Crystal; Space group; System; measured; Theory; Remark; Result
MnNi₄; #87; interstitial N (Nᵢ); -; r²SCAN; -; "binding energy for single-N insertion -0.55 eV; V(host + one N atom) − V(host) 6.5 Å3; ΔM_tot of the cell on adding one N atom -1.7 μ_B"
orthorhombic copper(II) sulfide; -; holes; -; HSE06 + spin-orbit coupling; -; "absolute Seebeck coefficient S(T = 600 K) at doping level N = 1e+18 cm⁻³ 10 μV K⁻¹; absolute Seebeck coefficient S(T = 600 K) at doping level N = 1e+19 cm⁻³ 10 μV K⁻¹; absolute Seebeck coefficient S(T = 600 K) at doping level N = 1e+20 cm⁻³ 10 μV K⁻¹; absolute Seebeck coefficient S(T = 600 K) at doping level N = 1e+21 cm⁻³ 8 μV K⁻¹"
Na₂UW₂O₁₀; #2; -; -; r²SCAN; -; bulk modulus B_0 60 GPa
YPtAs; P63/mmc; -; -; r²SCAN; -; "400–700 nm absorption cross section per volume of a sphere in water in the small-particle limit 15 μm²/μm³; 700–1350 nm absorption cross section per volume of a sphere in water in the small-particle limit 6.0 μm²/μm³"
Al₄TiO₈; #12; Nb on the Ti site (NbTi); -; r2SCAN with HSE06 band edges; further charges may be stable; "ZPL energy for hole capture by the 0 charge state 3.24 eV; lattice relaxation energy for hole capture by the 0 charge state 0.64 eV; mean phonon energy of the q → q + 1 hole-capture transition with q = 0 101 meV; lower bound on the HR factor for hole capture at charge 0 6.3; classical hole capture barrier (q = 0) 2.66 eV; E_em (radiative h⁺ capture, initial charge 0) 2.60 eV"
WC-type zirconium monotelluride; -; -; volume 23.68 Å³/atom (diffraction); PET-OMAD-S (machine-learned potential); -; average volume per atom 23 A^3/atom
Ba₄AuO; #11; -; -; r²SCAN; -; "convex hull distance ΔE_hull 24 meV per atom; cohesive energy 3.59 eV atom⁻¹; density 4.47 g cm⁻³; formation energy per atom including spin-orbit coupling -1.181 eV atom⁻¹"
ScCo₃C (110); #221; top layer half a layer of Co, then ScCoC; -; r²SCAN; -; mean in-plane tensile surface stress 2.5 N/m
strontium pyrophosphate (Sr₂P₂O₇); #12; -; -; r²SCAN; has imaginary modes; "most negative vibrational frequency of the lattice -75 cm-1; maximum phonon frequency 1201 cm-1; highest zone-centre LO frequency 1200 cm-1"
Ca₂MgSn₅; #55; -; -; r²SCAN; -; "average volume of calcium atoms by Bader partitioning 14.3 Å3; average volume of magnesium atoms by Bader partitioning 9.3 Å3; average volume of tin atoms by Bader partitioning 34.0 Å3"
AgBi3O6; P21/c; (111) surface; -; r²SCAN; -; surface formation energy 0.6 J/m2
SnGe₃S₂Se₂; #160; at 3 GPa; -; PET-OMAD-S (machine-learned potential); -; softest optical mode frequency at q = 0 (negative if unstable) 46.46 cm-1
CuPd₆AuSn₄; #164; Ag on the Au site (AgAu), 1 in 4; -; r²SCAN; -; substitution energy E_sub -0.1 eV
KCrO3Cl; P21/c; -; -; r²SCAN; -; "average on-site IFC (K) 30 N/m; average on-site IFC (Cr) 953 N/m; average on-site IFC (Cl) 96 N/m; average on-site IFC (O) 286 N/m"
Ni3Al2; Fdd2; -; -; r²SCAN; -; ΔE_f -0.5 eV atom⁻¹
Na₃BN₂; #14; -; -; r²SCAN; -; bulk modulus B_0 51 GPa